{"compound": "C4H2Cl2N4O2", "space_group": "C2/c", "system": "C vacancy, site 8f at 0.11 0.43 0.12, in equilibrium with the phases into which the crystal would decompose", "method": "r2SCAN+rVV10 with HSE06 band edges", "E_f(q = +1, EF = E_VBM) [eV]": 0.14, "E_f(q = 0, EF = E_VBM) [eV]": 0.90, "E_f(q = -1, EF = E_VBM) [eV]": 4.16, "E_f(q = -2, EF = E_VBM) [eV]": 7.54}
{"compound": "BaYAgSe3", "space_group": "Cmcm", "system": "interstitial H", "method": "r2SCAN+rVV10 with HSE06 band edges", "(−/+) level relative to the valence band maximum [eV]": 1.22, "(−/+) level's depth below the conduction band minimum [eV]": 0.86}
{"compound": "MgCr₃(SO₄)₃(SeO₄)₃", "space_group": "P1, no. 1", "method": "r2SCAN+U", "electron effective mass at 16° from the c axis [m0]": 8.6, "effective mass of electrons at an angle of 16° to the crystallographic a axis [m0]": 21, "effective electron mass at 10° to the b* axis [m0]": 25}
{"compound": "C₅H₅NIBr", "space_group": "P-1, no. 2", "method": "r2SCAN+rVV10", "NN H–N separation [Å]": 1.04, "NN C–H separation [Å]": 1.08, "NN C–C separation [Å]": 1.38, "NN C–Br separation [Å]": 1.88, "NN H–I separation [Å]": 2.48}
{"compound": "yttrium gallium garnet (YGG)", "method": "r2SCAN", "static k value": 12.5, "experiment": "static permittivity = 12.6 (garnet)"}
{"compound": "Rb₂CaPbF₆", "space_group": "Fm-3m, no. 225", "method": "HSE06", "computed bandgap [eV]": 6.26}
{"compound": "rutile-type iron difluoride", "method": "revTPSS", "spin magnetic moment of Fe [Bohr magnetons]": 3.33, "experiment": "ordered moment = 4 μB (for Fe, 23 K)"}
{"compound": "aluminum monophosphide", "space_group": "P4₂/mnm, no. 136", "system": "-3% equibiaxial strain in (100)", "method": "evGW@r2SCAN", "computed lowest direct bandgap [eV]": 3.337, "experiment": "unstrained AlP (F-43m): smallest direct gap = 3.62 eV (experimental value from Madelung's handbook)"}